Computed values

We ran DFT-LDA on Au₂Sb₃ in P6₃/mmc, no. 194 and found that its D(E) averaged from about 0.2 eV below to about 0.2 eV above E_F is 0.484 states/eV per atom. When In₃Ga₃NP₄As in P1, no. 1 (ε_biax = +1.5% in the (010) plane) is calculated with optB88-vdW (remark: doubtful: the gap is so narrow that the bands may be crossed or inverted), the calculated minimum direct band gap is 0.097 eV. We ran r2SCAN meta-GGA on monoclinic Cu2SiS3 in Cc and found that its modulus of elasticity in shear is 39.5 GPa, its Young's modulus is 103 GPa, its negative ratio of transverse to axial strain is 0.31, its density is 3.99 g/cm3, its bulk modulus is 88.6 GPa and its universal anisotropy is 0.72. In the lab, it shows a density of 3.924 g/cm³ (monoclinic, from X-ray cell). When YMn₈Fe₄ in Cm, no. 8 is calculated with r2SCAN meta-GGA, the modulus of elasticity in shear is 65.1 GPa, the Young's modulus is 154 GPa, the negative ratio of transverse to axial strain is 0.18, the density is 6.72 g/cm3, the bulk modulus is 80.9 GPa and the universal anisotropy is 0.29. When La₂NiZn in Amm2, no. 38 is calculated with HISS, the calculated bandgap energy is 0.0 eV. We ran DFT-LDA on MgO in F4̄3m, no. 216 (remark: without LO-TO splitting) and found that its highest phonon wavenumber at q = 0 (without LO–TO splitting) is 522 cm-1. In experiments on MgO (rocksalt, Fm-3m), the highest zone-centre phonon is 396 cm⁻¹ (single crystal, 300 K, infrared spectroscopic ellipsometry). We ran r2SCAN+rVV10 on MgB₂(0001) on Cu₃Al(100) and found that its ideal work of separation (W_sep) is 3.84 J/m², its minimum interfacial distance is 2.05 Å and its contact potential V_c is 1.08 eV. When CaY2Cu2Al7 in R-3m is calculated with r2SCAN meta-GGA, the shortest Cu–Al bond length is 2.53 Å, the smallest aluminum–aluminum separation d_min is 2.71 Å, the shortest Ca–Cu bond length is 3.19 Å and the shortest Y–Al bond length is 3.20 Å. When Nd(NO₃)(SO₄)·3H₂O in P2₁/m, no. 11 is calculated with r2SCAN+rVV10, the number of electrons in occupied 3p states per S atom is 1.2, the VBM-referenced center of mass of the occupied S 3p partial DOS is -5.81 eV, the number of electrons in occupied 2p states per O atom is 4.8 and the VBM-referenced center of mass of the occupied O 2p partial DOS is -2.96 eV. When MnFeGe in P3̄m1, no. 164 is calculated with r2SCAN meta-GGA, the zz component of the Fe electric-field-gradient tensor in its principal axis system is 6.32 ×10²¹ V/m², the asymmetry parameter of the electric field gradient at Fe is 0.00, the zz component of the Ge electric-field-gradient tensor in its principal axis system is 6.36 ×10²¹ V/m², the asymmetry parameter of the electric field gradient at Ge is 0.00, the magnitude of C_Q(Ge) is 30.1 MHz and the highest zero-field quadrupole resonance frequency of the Ge nuclei is 5.02 MHz. We ran r2SCAN meta-GGA on YTiGa in P4/nmm, no. 129 and found that its μ_Y is 0.23 μ_B, its μ_Ti is 1.14 μ_B and its μ_Ga is -0.07 μ_B. We ran HSE06 + SOC on p-type conduction in columbite-type MgV₂O₆ and found that its largest ratio of power factor to scattering time at 600 K is 17 ×10¹⁰ W/(m K² s) and its largest ratio of power factor to scattering time at 900 K is 21 ×10¹⁰ W/(m K² s). We ran revTPSS on Tl₃PS₄ in Pnma, no. 62 and found that its formation energy per atom is -0.4 eV per atom. When WNi3 in Pm-3m is calculated with r2SCAN meta-GGA, the lowest zone-center optical phonon frequency (negative if imaginary) is 152.9 cm-1. When V6FeCo in I4/mmm is calculated with r2SCAN meta-GGA, the magnetic moment per atom is 0.0 μ_B/atom. We ran r2SCAN meta-GGA on RhCu₆Au in P4/mmm, no. 123 and found that its free-carrier plasma frequency is 5.29 eV, its rms band velocity at the Fermi level is 5.72 ×10⁵ m/s, its resistivity–mean free path product (ρλ) is 10.9 ×10⁻¹⁶ Ω m², its ω_p,min is 5.20 eV, its ω_p,max is 5.46 eV and its electrical resistivity times electron mean free path (ρ·λ) for transport along the best axis is 10.0 ×10⁻¹⁶ Ω m². When melt-quenched amorphous Zn₀.₆₁Ga₀.₂₆W₀.₁₃O₁.₃₉ is calculated with r2SCAN+rVV10 (remark: a learned potential made the glass), the clamped-ion relative permittivity is 3.92 and the static permittivity ε_s is 14.5. We ran r2SCAN meta-GGA on Rb₃KAg₂H₆ in P3̄m1, no. 164 and found that its energy above the convex hull is 19 meV per atom, its E_coh is 2.07 eV per atom and its density is 3.11 g/cm3. We ran r2SCAN meta-GGA on neutral interstitial C in TiV₃O₆ in R3m, no. 160 (30-atom host supercell) and found that its D(E) averaged from about 0.4 eV below to about 0.4 eV above E_F is 0.281 states/eV per atom, its spin polarisation in the vicinity of the Fermi level is 7.35 % and its total spin moment m_s of the cell is 4.287 μ_B. We ran r2SCAN with HSE06 band edges on a N vacancy in SrMg₃SiN₄ in I4₁/a, no. 88 (on the 16f position with (x, y, z) = (0.05, 0.08, 0.2)) (remark: further charges may be stable) and found that its unpaired-spin count for q = +3 is 0.00, its unpaired-spin count for q = +2 is 1, its unpaired-spin count for q = +1 is 0.00 and its unpaired-spin count for q = 0 is 1. When O vacancy in SrSiO3 in Pm-3m is calculated with r2SCAN with HSE06 band edges (remark: further charges may be stable), the (+/2+) CTL above the VBM is 3.33 eV, the (+/2+) CTL below the CBM is 1.39 eV, the (0/+) CTL above the VBM is 3.58 eV and the (0/+) CTL below the CBM is 1.14 eV. When ordered In₀.₄Al₀.₆N in R3m, no. 160 (ε_biax = +2% in the (0001) plane) is calculated with r2SCAN meta-GGA, the lattice strain Δd/d_0 of the (0001) planes is -0.911 %. We ran HSE06 hybrid DFT on interstitial H in melt-quenched amorphous O-La-Si (18.2 at.% La and 18.2 at.% Si, balance O) (remark: this method missed its lab check; a learned potential made the glass; only 2 of 6 sites gave a value) and found that its standard deviation of the site distribution of vertical levels for the 0 to -1 transition, referenced to the valence band top is 0.07 eV. When rock-salt LaSe is calculated with r2SCAN+rVV10, the modulus of elasticity in shear is 34 GPa and the Young's modulus is 89 GPa. We ran r2SCAN with HSE06 band edges on a Cl-on-O substitution in LaTa₃O₉ in C2/m, no. 12 (Wyckoff 4i, at 0.32 0 0.0 in direct coordinates) and found that its (0/+) CTL above the VBM is 3.79 eV and its (0/+) CTL below the CBM is 0.00 eV. When Ir2InGa2 in P4/nmm is calculated with r2SCAN, with independent particles, the extinction coefficient κ of the film at a wavelength of 193 nm is 2.12, the n_film(193 nm) is 1.64 and the absorber thickness for OD = 3 at λ = 193 nm is 51 nm. When RbCeP₂S₆ in P2₁/c, no. 14 is calculated with r2SCAN+rVV10, the zz component of the Rb electric-field-gradient tensor in its principal axis system is 1.90 ×10²¹ V/m², the asymmetry parameter of the electric field gradient at Rb is 0.06, the magnitude of C_Q(Rb) is 6.12 MHz and the highest zero-field quadrupole resonance frequency of the Rb nuclei is 3.06 MHz. We ran r2SCAN+rVV10 with HSE06 band edges on Ta₃AlC₂(0001)/BeAl₂O₄(100) (remark: this method failed a lab check: a barrier's change between two metals on one substrate) and found that its Schottky barrier to the conduction band is 4.39 eV and its Schottky barrier to the valence band is 4.02 eV. When La3Mn2Si2N3 in I4/mmm is calculated with r2SCAN meta-GGA, the relative change in magnetic moment per unit volumetric strain, (dM/M)/(dV/V) is 1.93 and the bulk modulus is 113 GPa. When interstitial H in ThNBr in P4/nmm, no. 129 (defect formation energy minimized over growth conditions) is calculated with r2SCAN+rVV10 with HSE06 band edges, the defect formation energy of the +1 charge state for E_F at the valence band edge is -0.52 eV and the defect formation energy of the -1 charge state for E_F at the valence band edge is 4.41 eV. We ran r2SCAN+rVV10 on TiGeTe₆ in C2/m, no. 12 and found that its elastic constant C44 is 26.6 GPa, its elastic constant C55 is 8.4 GPa, its elastic constant C66 is 11.3 GPa, its elastic constant C15 is 1.0 GPa, its elastic constant C25 is -0.9 GPa and its elastic constant C35 is -4.2 GPa. When LiSbN₂ in I4₁/amd, no. 141 is calculated with r2SCAN+rVV10, the density is 6.07 g/cm3, the decomposition energy ΔE_d (compound minus competing phases) is 168 meV per atom and the E_coh is 3.60 eV per atom.